First-principles data

Formula & Symmetry & Case & Method & Result & experiment \\
\hline
BaO$_3$Si & P2$_1$2$_1$2$_1$ & at 1.5 GPa & DFT (r2SCAN) & unit-cell parameter a 4.563 angstrom; b 5.585 angstrom; c lattice constant 12.31 angstrom; mass density 4.517 g/cm^3; mean distance to the closest neighbouring atom 1.814 angstrom; distance from barium to the closest atom in its first coordination shell 2.604 angstrom & BaO3Si (P212121): a = 4.58, b = 5.611, c = 12.431 Å (XRD, on the paper's own axes); BaO3Si (orthorhombic, P212121) at ambient pressure: density 4.399 g/cm³ (298 K) \\
IrCo9 & P-6m2 & Pd substituting for Co (site 1 of 5), 3.7% Pd & DFT (PBEsol) & unit-cell parameter a 2.528 angstrom; c lattice constant 20.05 angstrom; doped-site bond distance d$_{avg}$, averaged over the 12 nearest neighbours 2.562 angstrom; volume change per atom 1.492 % & - \\
RbRuSe2 & No. 15 & under an applied pressure of 1.5 GPa & DFT (r2SCAN) & unit-cell parameter a 7.188 angstrom; b 11.64 angstrom; c lattice constant 5.651 angstrom; mass density 5.279 g/cm^3; mean distance to the closest neighbouring atom 2.634 angstrom; mean distance between the selenium site and the 2 closest atoms 2.368 angstrom & - \\
ZrMn2V & P4/mmm & - & DFT (PBEsol) & unit-cell parameter a 2.974 angstrom; c lattice constant 6.090 angstrom; mass density 7.771 g/cm^3; mean distance to the closest neighbouring atom 2.551 angstrom; average distance from Mn to its 13 nearest neighbors 2.724 angstrom & - \\
chalcopyrite As$_2$SnZn & - & +2.4% uniaxial strain along [110] & hybrid DFT (HSE06) & unit-cell parameter a 5.951 angstrom; c lattice constant 11.64 angstrom; mass density 5.381 g/cm^3; mean distance to the closest neighbouring atom 2.518 angstrom; distance from zinc to the closest atom in its first coordination shell 2.486 angstrom; longest Zn–neighbour distance in the first coordination sphere 2.507 angstrom & unstrained As2SnZn (chalcopyrite, I-42d): a = 5.851, c = 11.704 Å (298 K), density 5.53 g/cm³ (pycnometric) \\
R-phase NiTi & P$\bar{3}$ & +1% biaxial strain in the (0001) plane & DFT (r2SCAN) & unit-cell parameter a 7.285 angstrom; c lattice constant 5.255 angstrom; mass density 6.593 g/cm^3; mean distance to the closest neighbouring atom 2.474 angstrom; distance from nickel to the closest atom in its first coordination shell 2.394 angstrom; longest Ni–neighbour distance in the first coordination sphere 3.046 angstrom & unstrained NiTi (β, Pm-3m): density 6.5 g/cm³; unstrained NiTi (P-3): a = 7.341, c = 5.27 Å (diffraction) \\
TiPtSi & F-43m & at 3 GPa & DFT (r2SCAN) & unit-cell parameter a 5.839 angstrom; mass density 9.043 g/cm^3; mean distance to the closest neighbouring atom 2.528 angstrom; distance from silicon to the closest atom in its first coordination shell 2.528 angstrom; longest Si–neighbour distance in the first coordination sphere 2.528 angstrom; ΔV/V$_0$ -1.591 % & - \\
SnSb2Te4 & R-3m & Cd substituting for Sn, 1 in 4 & r2SCAN+rVV10 & unit-cell parameter a 4.327 angstrom; c lattice constant 41.69 angstrom; doped-site bond distance d$_{avg}$, averaged over the 6 nearest neighbours 3.046 angstrom; volume change per atom -1.192 % & - \\
ordered WSe$_{1.5}$Te$_{0.5}$ & P$\bar{6}$m2 & Sb$_\text{Se}$ center (site 3 of 3), 1 in 18 & r2SCAN+D3(BJ) & unit-cell parameter a 3.366 angstrom; c lattice constant 26.66 angstrom; doped-site bond distance d$_{avg}$, averaged over the 3 nearest neighbours 2.732 angstrom; volume change per atom 0.599 % & - \\
ordered Mg$_{0.25}$Hg$_{0.5}$Zn$_{0.25}$S & R3m & - & hybrid DFT (HSE06) & unit-cell parameter a 4.052 angstrom; c lattice constant 39.76 angstrom; mass density 5.454 g/cm^3; mean distance to the closest neighbouring atom 2.442 angstrom; minimum interatomic distance 2.342 angstrom & - \\
Al3B2Sb5 & I-4m2 & - & hybrid DFT (HSE06) & unit-cell parameter a 4.059 angstrom; c lattice constant 29.60 angstrom; mass density 4.844 g/cm^3; mean distance to the closest neighbouring atom 2.490 angstrom; distance from boron to the closest atom in its first coordination shell 2.368 angstrom; longest B–neighbour distance in the first coordination sphere 2.381 angstrom & - \\
NbPd$_2$Pt$_5$ & I4/mmm & - & DFT (r2SCAN) & unit-cell parameter a 3.970 angstrom; c lattice constant 15.64 angstrom & - \\